Compound & Symmetry & Functional & Theoretical band gap Eg [eV] & experiment \\
\hline
CsNbWO6 & Cc & DD-r2SCANH with spin-orbit coupling & 5.08 & CsNbWO6 (alloy, Fd-3m): band gap = 3.5 eV (diffuse reflectance) \\
Rb2(N3)Br & I4/mmm & DFT (PBEsol) & 4.37 & - \\